First-principles data

formula & space group & system & method & remark & result & measured \\
\hline
Fe2NiCuN & P4/mmm & - & r2SCAN + spin-orbit coupling & - & magnetic anisotropy constant 1.89 MJ/m³; magnetic anisotropy energy 0.31 meV per magnetic atom; magnetic anisotropy field 3.7 T; magnetic hardness parameter 1.21; bound on the energy product 320 kJ/m³; spin magnetisation 1.27 T & - \\
BaZnBi2 & I4/mmm & - & r2SCAN+rVV10 & - & colour CIELAB (L*) 70; colour CIELAB (a*) 0.00; colour CIELAB (b*) -13; colour CIELAB (C*) 13 & - \\
EuMn2O5 & Pbam & - & r2SCAN+U & - & volume 11.4 Å³/atom & volume 11.26 Å³/atom (diffraction) \\
La2Mg4FePt & Amm2 & - & r2SCAN + spin-orbit coupling & - & orbital moments (spins along c, Pt) 0.010 μB; orbital moments (spins along a, Fe) 0.052 μB; orbital moments (spins along a, Pt) -0.001 μB & - \\
CaBi2O6 & P-31m & - & MACE-MPA-0 (machine-learned potential) & without LO-TO splitting & highest zone-center phonon frequency 567 cm-1 & - \\
Zr2CuAs & Amm2 & - & r2SCAN & - & interband ε2 (0.5 eV) 26; interband ε2 (0.75 eV) 21; interband ε2 (1 eV) 21; interband ε2 (1.25 eV) 14; interband ε2 (1.5 eV) 15; interband ε2 (2 eV) 15 & - \\
AgGa4Al7 & P-3m1 & - & r2SCAN & - & volume 16.4 Å³/atom & - \\
Ni2SnAs(001) & Pmmn & 6.5 Å film & HSE06 & doubtful: it includes the strain energy of another functional's geometry & surface energy 1.04 J/m2 & - \\